Computed values

[PBEsol+DMFT] WNb (space group Fd-3m): electronic heat capacity coefficient γ = 2.934 mJ/(mol K²)
[PBEsol+DMFT] GaZnAgTi (space group P4mm): electronic heat capacity coefficient γ = 4.704 mJ/(mol K²)
[PBEsol+DMFT] RhIrBaP2 (space group I-4m2): electronic heat capacity coefficient γ = 5.850 mJ/(mol K²)
[PBEsol+DMFT] Ir2FeCr (space group Pmmm), (001) in-plane biaxial strain of +2%: electronic heat capacity coefficient γ = 39.232 mJ/(mol K²)
[PBEsol+DMFT] ZnRuLa4 (space group Cmmm): electronic heat capacity coefficient γ = 22.578 mJ/(mol K²)
[PBEsol+DMFT] NiLaO3 (space group P4/mbm): electronic heat capacity coefficient γ = 9.535 mJ/(mol K²); vs lab value: NiLaO3 (R-3c): Sommerfeld coefficient = 11.7 mJ/(mol K²) (on a single crystal)
[PBEsol+DMFT] TiK2H5 (space group P4/mmm), lattice fixed to that of K2CrH5: electronic heat capacity coefficient γ = 19.696 mJ/(mol K²)
[PBEsol+DMFT] CrCo3 (space group I4/mmm), -0.5% biaxial strain in the (001) plane: electronic heat capacity coefficient γ = 27.324 mJ/(mol K²)
[PBEsol+DMFT] CoNiInSb (space group Pmn21): electronic heat capacity coefficient γ = 8.056 mJ/(mol K²)
[PBEsol+DMFT] MoZrTi2C4 (space group R3m): electronic heat capacity coefficient γ = 5.064 mJ/(mol K²)
[PBEsol+DMFT] Co3Si (space group Pm-3m): electronic heat capacity coefficient γ = 31.824 mJ/(mol K²)
[PBEsol+DMFT] Ti2CF2 (space group P-3m1): electronic heat capacity coefficient γ = 6.240 mJ/(mol K²)
[PBEsol+DMFT] C54-TiSi2, (010) in-plane biaxial strain of -1%: electronic heat capacity coefficient γ = 2.877 mJ/(mol K²); vs lab value: TiSi2 (Fddd): Sommerfeld coefficient = 3.36 mJ/(mol K²) (from 1.6 to 22 K, from the heat capacity, on a single crystal)
[PBEsol+DMFT] NiLaCa2Ba (space group P4/mmm): electronic heat capacity coefficient γ = 9.515 mJ/(mol K²)
[PBEsol+DMFT] TaMoSi3C5 (space group R3m): electronic heat capacity coefficient γ = 10.86 mJ/(mol K²)
[PBEsol+DMFT] Zr2Rh3Ni3 (space group Pmmm): electronic heat capacity coefficient γ = 35.840 mJ/(mol K²)
[PBEsol+DMFT] ZrTiZn2Cu2In2 (space group P-4m2): electronic heat capacity coefficient γ = 11.192 mJ/(mol K²)
[PBEsol+DMFT] BiIn2Ni3 (space group P6/mmm): electronic heat capacity coefficient γ = 10.452 mJ/(mol K²)
[PBEsol+DMFT] Cu2Pt2Co(11-20) surface (space group R3m), 4.0 Å thick: electronic heat capacity coefficient γ = 92.35 mJ/(mol K²)
[PBEsol+DMFT] PtNiNb (space group C2/c), (001) in-plane biaxial strain of +1.5%: electronic heat capacity coefficient γ = 6.300 mJ/(mol K²)
[PBEsol+DMFT] Cu2TeSe6 (space group P-31m): electronic heat capacity coefficient γ = 11.349 mJ/(mol K²)
[PBEsol+DMFT] Ni2Nd2GeSi (space group P-6m2): electronic heat capacity coefficient γ = 25.446 mJ/(mol K²)
[PBEsol+DMFT] TiTeSe2S2 (space group P-1): electronic heat capacity coefficient γ = 0.318 mJ/(mol K²)
[PBEsol+DMFT] MoFe3 (space group Pm-3m): electronic heat capacity coefficient γ = 24.996 mJ/(mol K²)
[PBEsol+DMFT] IrRu2Si3(101) surface (space group P4/mmm), 5.6 Å thick: electronic heat capacity coefficient γ = 8.472 mJ/(mol K²)
[PBEsol+DMFT] Mn3Ge (space group P63/mmc), 4 GPa: electronic heat capacity coefficient γ = 68.60 mJ/(mol K²); vs lab value: Mn3Ge (phase not stated) at ambient pressure: Sommerfeld coefficient = 22.48 mJ/(mol K²) (single crystal, fit over 2-15 K, low-temperature specific heat)
[PBEsol+DMFT] Ni5Pd (space group P-62m): electronic heat capacity coefficient γ = 166.50 mJ/(mol K²)
[PBEsol+DMFT] V5ZrN6 (space group P-3m1): electronic heat capacity coefficient γ = 33.54 mJ/(mol K²)
[PBEsol+DMFT] delafossite PdCoO2 (space group R-3m), +0.75% uniaxial strain along [1-100]: electronic heat capacity coefficient γ = 1.308 mJ/(mol K²); vs lab value: unstrained PdCoO2 (R-3m): Sommerfeld coefficient = 1.28 mJ/(mol K²)
[PBEsol+DMFT] MoTa3N2 (space group P3m1), (0001) in-plane biaxial strain of -1.5%: electronic heat capacity coefficient γ = 7.290 mJ/(mol K²)
[PBEsol+DMFT] NiNb2Se6 (space group C2/m): electronic heat capacity coefficient γ = 6.039 mJ/(mol K²)
[PBEsol+DMFT] GaCoNiRu (space group F-43m): electronic heat capacity coefficient γ = 30.704 mJ/(mol K²)